Simulation summary

- Pt6MoNb in P-6m2: HSE06 calculated Eg 0.00 eV
- MgCaF4 in C2/c: r²SCAN calculated Eg 7.90 eV
- Zn2RaSi2O7 in Cmcm: HSE06 calculated Eg 5.00 eV
- ordered Sr3In0.5Al0.5 in I4/mmm: r²SCAN calculated Eg 0.00 eV
- calcium pyrovanadate (Ca2V2O7) in C2/m: GW (G₀W₀@r2SCAN) calculated Eg 5.57 eV; vs observed: Ca2V2O7 (P-1): band gap = 2.67 eV (powder, UV-visible absorption edge)
- hafnium sesquioxide (Hf2O3) in C2/m, +0.75% uniaxial strain parallel to [010]: PBEsol calculated Eg 0.00 eV
- arsenic triselenide (As2Se3) in R-3m: HSE06 calculated Eg 0.81 eV; vs observed: As2Se3 (amorphous): optical gap = 1.8 eV (bulk glass)
- Ho-211 (CuHo2BaO5): r²SCAN (remark: 4f levels left out) calculated Eg 1.59 eV
- BaY3F11 in P-1: HSE06 calculated Eg 9.49 eV
- α-BiB3O6 in C2: HSEsol calculated Eg 5.34 eV; vs observed: band gap = 4.55 eV (single crystal)
- Ag2BaGeSSe3 in P1, -2% uniaxial strain parallel to [100]: HSE06 calculated Eg 1.21 eV
- BaNa2GeTe4 in I-42m: HSE06 calculated Eg 0.72 eV
- trimanganese silicide (Mn3Si) in Pm-3n: r²SCAN calculated Eg 0.00 eV; vs observed: Mn3Si (Fm-3m): band gap = 0 eV (a metal, no gap)
- Ag3Pt in Pm-3m, biaxial ε∥ = -1%, (111) plane: HSE06 calculated Eg 0.00 eV
- ordered Ba0.5Sr0.5O2 in C2/m: HSE06 calculated Eg 4.35 eV
- silica (SiO2) in I-42d: HSE06 calculated Eg 7.42 eV; vs observed: SiO2 (amorphous, fused silica): band gap = 9.0 eV (298 K)
- BiCa3I3 in Pm-3m: HSE06 calculated Eg 1.99 eV
- NpIBrF in R3m: HSE06 calculated Eg 3.24 eV
- Ba3Pb2B3O9Cl in C2221: HSE06 calculated Eg 4.44 eV
- AgTi2 in I4/mmm: GAM calculated Eg 0.00 eV
- Hf2Zr2C3O in R-3m, at 15 GPa: HSE06 calculated Eg 0.00 eV
- InZn2LiTe4 in I-42m: HSE06 calculated Eg 2.26 eV
- Mg2GeZnO4 in Pmm2, on the lattice of Mg2SnZnO4: RS-DDH calculated Eg 2.71 eV
- BiNS2F6 in Cmmm, +2.25% [100]/[010] shear strain: evGW0@r2SCAN calculated Eg 5.59 eV